DFT results

Within r2SCAN+rVV10, HfSb2S5 (R-3m, #166) is found to have a bulk modulus B of 36 GPa.
Within r2SCAN, ordered Hf2Ga0.5Al0.5C (P-6m2, #187) is found to have a bulk modulus B of 147 GPa.
Within r2SCAN, TiTaN (P3m1, #156) is found to have a bulk modulus B of 249 GPa.
Within r2SCAN+U, CuMn3(PO4)4 (Pm, #6) is found to have a bulk modulus B of 64 GPa.
Within PET-OMat-S (machine-learned potential), CeCuHf2N4 (Cmcm, #63) is found to have a bulk modulus B of 199 GPa.
Within HSE06, KGeO6I (P312, #149) is found to have a bulk modulus B of 63 GPa.
Within r2SCAN, RuB (I4_1md, #109) is found to have a bulk modulus B of 319 GPa. Experiment gives RuB (P-6m2) a bulk modulus of 261 GPa (powder).
CaMg2N2 (P-3m1, #164) was studied in r2SCAN, where its bulk modulus B equals 111 GPa.